Measured properties

[lab-measured] TlBSe3 (Cc, 20 atoms per cell, diffraction): unit-cell volume = 480 Å³
[lab-measured] C5H7NO2 (P-1, 30 atoms per cell, 100 K, diffraction): unit-cell volume = 267 Å³
[lab-measured] Ba2FeWO6 (Fm-3m, Z = 4, diffraction): unit-cell volume = 538.4 Å³
[lab-measured] Ba2Mo6Te6 (P63/m, 14 atoms per cell): unit-cell volume = 350.5 Å³
[lab-measured] CeNiSb3 (Pbcm, 40 atoms per cell, 298 K, diffraction): unit-cell volume = 956.1 Å³
[lab-measured] C2H3PO3 (P-1, Z = 6, 120 K, diffraction): unit-cell volume = 558.1 Å³
[lab-measured] Pr3Sn (Pm-3m, Z = 1, diffraction): unit-cell volume = 124.3 Å³
[lab-measured] NaAl11O17 (β-Al2O3, P63/mmc, 58 atoms per cell, typical cell, varies with Na2O content): unit-cell volume = 612.5 Å³